First-principles data

With DFT-r2SCAN, we obtain for Ta6VMo5 (#71) a bulk modulus of 227 GPa.

With PET-OMat-S (machine-learned potential), we obtain for WRu6Ti5 (Cmmm) a bulk modulus of 218 GPa.

With MACE-MPA-0 (machine-learned potential), we obtain for Mn4RuGe (#65) a bulk modulus of 150 GPa.

Calculations on spinel-type potassium tetracyanocadmate with DFT-HSE06 yield a bulk modulus of 16 GPa.

Calculations on ordered Mg0.2Zn0.8S (#156) with DFT-r2SCAN yield a bulk modulus of 74 GPa.

With PET-OMat-S (machine-learned potential), we obtain for LiB3S5 (#1) a bulk modulus of 26 GPa.

Calculations on C49 hafnium disilicide with DFT-r2SCAN yield a bulk modulus of 136 GPa.

With PET-OMat-S (machine-learned potential), we obtain for Mg4ZnS5 (I-4m2) a bulk modulus of 57 GPa.

Calculations on Y2Pd2In (P4/mbm) with DFT-PBEsol yield a bulk modulus of 95 GPa.

Calculations on SrZnSi2N4 (#82) with DFT-PBEsol yield a bulk modulus of 149 GPa.

With DFT-r2SCAN, we obtain for Mg2Ga (P-62c) a bulk modulus of 52 GPa.

With revPBE, we obtain for khatyrkite (copper dialuminide) a bulk modulus of 96 GPa. Experimentally, it has a bulk modulus of 113.4 GPa (4.2 K, ultrasonic pulse-echo).

Calculations on Ti2Co3Ge (#194) with DFT-r2SCAN yield a bulk modulus of 191 GPa.

Calculations on Cs4HCl2Br (P2/m) with DFT-PBEsol yield a bulk modulus of 13 GPa.

With DFT-r2SCAN, we obtain for CaAcAl3O7 (#4) a bulk modulus of 116 GPa.

With DFT-HSE06, we obtain for PbWO3 (#221) a bulk modulus of 223 GPa.

With r2SCAN+U, we obtain for FeV(P2O7)2 (#1) a bulk modulus of 66 GPa.

With DFT-r2SCAN, we obtain for sodium gallium hydride (#63) a bulk modulus of 16 GPa.

With AFQMC, we obtain for SrSiO3 (Pm-3m) (at 10 GPa) a bulk modulus of 273 GPa. Experiment gives SrSiO3 (Pm-3m) at ambient pressure a bulk modulus of 211 GPa (diamond-anvil cell P-V data).

With DFT-r2SCAN, we obtain for YFeSi2 (#11) a bulk modulus of 103 GPa.

Calculations on Ir2PdZn4 (#139) with DFT-HSE06 yield a bulk modulus of 162 GPa.